Simulation summary

We ran r²SCAN+rVV10 on Ba₄Sb₂O (I4mm) and found that its NN Ba–O separation is 2.63 Å and its NN Ba–Sb separation is 3.41 Å.
When hole transport in Ga₂Ag₂Se₃S (C2) is calculated with r²SCAN + spin-orbit coupling (remark: The undoped crystal's own electrons and holes change the coefficient by 10 μV/K or more up to 10¹⁸ per cm³ at 900 K, and the second set's often at heavier doping and lower temperature too. Those values hang on the gap, and on giving electrons and holes the same relaxation time. r2SCAN usually makes a gap too narrow. HSE06 gives these bands a gap of 1.61 eV), the max. power factor/τ (Seebeck magnitude ≥ 100 μV/K, T = 300 K) is 11 ×10¹⁰ W/(m K² s).
When C₃H₁₀I₃NO₃Pb (C2) is calculated with r²SCAN+rVV10, the Pugh's ductility index (B/G) is 3.12, the longitudinal wave velocity is 2.44 km/s, the transverse acoustic velocity is 1.16 km/s, the mean sound speed is 1.30 km/s, the Debye temperature θD is 156 K and the minimum lattice thermal conductivity is 0.43 W m⁻¹ K⁻¹.
When amorphous Al52Si48 oxynitride with 38% N is calculated with r2SCAN (remark: a learned potential made the glass), the energy of formation is -2.231 eV atom⁻¹.
When CrI3 (C2/m) is calculated with r²SCAN+U+rVV10, the calculated VBM–CBM gap is 1.07 eV. When it is measured, the optical gap is 1.14 eV (single crystal, 300 K, transmittance and reflectance).
We ran r²SCAN+rVV10 on I4/mcm Mo5Si3(101) on P63/mmc Ta2AlC(0001) and found that its separation work is 5.00 J m-2, its minimum distance across the interface d_min is 2.49 Å and its Φ(Mo₅Si₃) − Φ(Ta₂AlC) is -0.45 eV.
When Al on Si's site next to a vacancy of N in Si2N2O (Cmc21) is calculated with HSE06 (remark: Al_Si–v_N(+2) can rearrange into a lower defect; Al_Si–v_N can rearrange into a lower defect; v_N(+3) can rearrange into a lower defect; v_N can rearrange into a lower defect), the E_bind (energy released on pairing) for EF at the VBM is 1.99 eV.
When Mg3HgS4 (P-43m) is calculated with r²SCAN shifted to the HSE06 gap, the direct optical absorption onset E_onset at 10 μm⁻¹ is 3.63 eV, the α at 589 nm (direct transitions only) is 0.00 per μm and the ideal solar cell efficiency for a 0.5 μm thick absorber with direct absorption only is 4.6 %.